formula  symmetry  case  method  remark  result  observed
C14H12MnNO3  P-1, no. 2  -  r²SCAN+rVV10  -  energy above the convex hull 242 meV per atom; cohesive energy 5.13 eV atom⁻¹; density 1.62 g/cm3  -
ceria (CeO2)  Fm-3m  -  r²SCAN, of the electrons alone, at long wavelengths  -  birefringence 0.000; RI 2.633  refractive index = 2.2 (cubic, at 5000 nm)
InNbO4  C2/m  Cl on O's site, site 4i at 0.13 0 0.99  r²SCAN with HSE06 band edges  further charges may be stable  (+/0) charge transition level above the VBM 3.86 eV  -
MoP  Cmcm  on the lattice of CrP  GGA-PBEsol  without LO-TO splitting  top zone-centre optical mode 608 cm-1  unstrained MoP (P-6m2): highest zone-centre phonon = 409 cm⁻¹ (single crystal, Raman at room temperature)
TiCo4Al  F-43m  -  r²SCAN  -  formation enthalpy -0.2 eV atom⁻¹  -
Ti2FePtSb2  I-42d, no. 122  Ti vacancy  r²SCAN with HSE06 band edges  -  zero-phonon line (ZPL) for hole capture at q = -3 0.97 eV; lattice relaxation energy for hole capture by the -3 charge state 0.22 eV; mean energy of the phonons coupled to hole capture by a centre of charge -3 28 meV; peak photon energy emitted if hole capture by the -3 charge state is radiative 0.75 eV  -
silicon monotelluride  Cmc2_1, no. 36  -  r²SCAN with spin–orbit coupling  -  bandgap (r2SCAN, SOC included) 0.60 eV  SiTe (amorphous): optical gap = 1.24 eV (mobility edge to mobility edge transition, pump-probe reflectivity)
Sc8N5  R-3m, no. 166  -  r²SCAN  -  percent expansion of the a axis for 1% volume expansion 0.29; percent expansion of the c axis for 1% volume expansion 0.43  -
Ba3Si2B6O16  P-1, no. 2  substitutional Be on the B site, site 2i at 0.32 0.76 0.3  r²SCAN with HSE06 band edges  -  zero-phonon line for electron capture in charge state 0 6.17 eV; reorganisation energy λ for electron capture by a centre of charge 0 1.10 eV; average phonon energy ⟨ħω⟩ for electron trapping at a defect of charge 0 92 meV; lower bound on the electron–phonon coupling strength (Huang–Rhys S) for electron capture at defect charge 0 12.1; classical barrier for electron capture by multiphonon emission at a center of charge 0 5.82 eV; PL band maximum ħω_max for radiative capture of a CBM electron in charge state 0 5.07 eV  -
CeNiZn  P-62m, no. 189  -  r²SCAN  -  cerium 5d occupation number per atom 2.9; EF-referenced center of mass of the occupied Ce 5d partial DOS -2.24 eV; cerium 4f occupation number per atom 1.1; EF-referenced center of mass of the occupied Ce 4f partial DOS -0.69 eV; nickel 3d occupation number per atom 8.9; EF-referenced center of mass of the occupied Ni 3d partial DOS -2.06 eV  -
ordered ZrAs0.5P0.5  P6_3/mmc, no. 194  -  r²SCAN  -  density 6.15 g/cm3; E_compound − E_competing phases -38 meV per atom; cohesive energy 5.90 eV atom⁻¹; N(EF) 0.27 per eV per atom  -
AgPb(BF4)F2  P1, no. 1  -  r²SCAN+rVV10  -  hole effective mass mh* at 5° from [010] 2.5 m₀; hole effective mass mh* at 18° to the [01−1] axis 27 m₀; hole effective mass mh* at 8° from the (100) normal 38 m₀  -